Computed values

[DFT-r2SCAN] rhombohedral PbMg(CO3)2 [#155]: ΔEf = -1.83 eV per atom
[DFT-PBE] D022 TiAl3 [I4/mmm], +1.5% biaxial strain in the (001) plane, other dimensions held: min. optical phonon freq. at Γ (imag. as negative) = 191.1 cm-1
[r2SCAN0] tetragonal strontium fluoroberyllate (SrBeF4) [#141]: theoretical band gap = 11.16 eV
[DFT-PBEsol] hexagonal KNbO2 [#194] (remark: without LO-TO splitting): highest phonon wavenumber at q = 0 (without LO–TO splitting) = 661 cm-1
[DFT-r2SCAN] monoclinic MnBeSi [#11]: D_calc = 4.77 g/cm3, formation energy ΔEcp relative to the most competing phases = 231 meV/atom, E_coh = 3.94 eV per atom, DOS(EF) = 0.38 per eV per atom
[DFT-r2SCAN] triclinic CsGaSI2 [#2]: magnetic moment per atom = 0.00 μB/atom
[DFT-r2SCAN] rhombohedral KAl(CO3)2 [#148]: D_calc = 2.71 g/cm3, formation energy ΔEcp relative to the most competing phases = -78 meV/atom, E_coh = 5.76 eV per atom
[DFT-PBEsol] cubic Ba4Se3S [#221]: K0 = 42 GPa
[DD-r2SCANH with spin-orbit coupling] trigonal YZnON [#156]: theoretical band gap = 3.94 eV
[BLYP] rhombohedral aluminum fluoride, +1.5% (0001) biaxial strain (remark: doubtful): energy relative to the unstrained structure = 1.746 meV/atom, half-trace of the in-plane stress tensor (compression negative) = 2.042 GPa
[r2SCAN+U] cubic molybdenum trifluoride (MoF3) [#221]: maximum magnetic moment on an individual atom = 1.74 Bohr magnetons, net magnetization = 0.00 T, energetic preference for ferromagnetism over the lowest-lying alternative ordering = -91 meV per magnetic atom [measured: MoF3 (rhombohedral VF3 type, R-3c): ordered moment = 3 μB (for Mo, approximate, neutron diffraction)]
[DFT-r2SCAN] orthorhombic Pt2B [#58]: average volume per atom = 13.1 Å³ per atom
[r2SCAN+U] monoclinic RbFe2SbO5 [#13]: D_calc = 4.76 g/cm3, formation energy ΔEcp relative to the most competing phases = 68 meV/atom
[a study of an altermagnet's splitting in HSE06 (with r2SCAN+U's k-mesh correction)] monoclinic KCr3F9 [#15] (remark: from a coarse k-mesh): HSE06-calculated average altermagnetic (AM) splitting of opposite-spin bands = 0.011 eV
[RPBE] Pt3Ni/Re/Ru(0001) slab strained by −1.8% and held at 190 °C: d-band center εd = -2.95 eV, minimum site-exchange energy with the second layer = -0.06 eV, ΔE_ads(CO) = -1.06 eV
[PET-OMat-S (machine-learned potential)] hexagonal thallium (Tl) [#194]: average volume per atom = 31.5 Å³ per atom [measured: volume = 28.04 Å³/atom (5 K, diffraction)]
[PBEsol with the coupling to phonons] hexagonal Pb3TaS2 [#187]: Sommerfeld constant γ = 16.96 mJ/(mol K²)
[DFT-r2SCAN] orthorhombic barium disilicide [#62]: D_calc = 3.63 g/cm3, formation energy ΔEcp relative to the most competing phases = -30 meV/atom, E_coh = 4.25 eV per atom [measured: density = 3.54 g/cm³ (orthorhombic BaSi2 type)]
[DFT-PBE] WMoN2 [P3m1], neutral B interstitial, 36-atom cell: max. displacement of host atoms = 1.109 Å
[PET-OMAD-S (machine-learned potential)] tetragonal SrCaS2 [#123]: isotropic aggregate VS = 3.320 km/s, elastic-constant Debye temperature TD = 376.8 K
[r2SCAN+rVV10] rhombohedral thallium calcium bromide (TlCaBr3) [#161]: ΔEf = -1.75 eV per atom
[DFT-PBE] Ta6Co7 [R-3m]: theoretical band gap = 0.00 eV
[DFT-PBEsol] tetragonal CsRh2As2 [#139]: phonon-limited electrical resistivity at 300 K in the lowest-resistivity direction = 16.34 μΩ-cm, resistivity anisotropy ρ_max/ρ_min = 5.01, electron-phonon resistivity at 77 K in the Ziman approximation = 3.72 μΩ-cm, relative temperature coefficient of the electron-phonon resistivity, d(ln ρ)/dT, at 300 K = 0.36 % per K, electron momentum relaxation time at 300 K (Drude model) = 19.9 fs, DFT-PBEsol intraband plasma frequency = 3.32 eV
[r2SCAN+U] CuNi2O3 [C2]: ΔEf = -1.07 eV per atom
[r2SCAN, for the best-conducting or the mean polarisation] antifluorite diberyllium boride: lowest plasmon energy for the most conductive or the average polarisation = 3.89 eV
[G0W0@r2SCAN (with r2SCAN's spin-orbit coupling added)] tetragonal K2GaAlTe4 [#132]: theoretical spin-orbit-corrected G0W0 minimum direct gap = 2.28 eV, theoretical energy difference between the lowest direct and fundamental quasiparticle gaps (G₀W₀ including spin–orbit coupling) = 0.00 eV
[DD-r2SCANH with spin-orbit coupling] trirutile magnesium antimonate: theoretical band gap = 4.49 eV [measured: band gap = 4.05 eV (powder, UV-vis diffuse reflectance)]
[DFT-PBE] monoclinic Re3P [#12]: shear modulus μ = 133 GPa, tensile modulus = 341 GPa
[r2SCAN+rVV10] tetragonal CsNaS [#129]: average volume per atom = 29.4 Å³ per atom [measured: volume = 30.43 Å³/atom (diffraction)]
[AM05] HfNbC2 [I41/amd]: average volume per atom = 11.6 Å³ per atom
[DFT-r2SCAN] monoclinic Mg3FeRh8O16 [#8]: highest spin moment of any atom = 3.570 Bohr magnetons
[DFT-r2SCAN] cubic FeRh3C [#221]: ΔEf = 0.11 eV per atom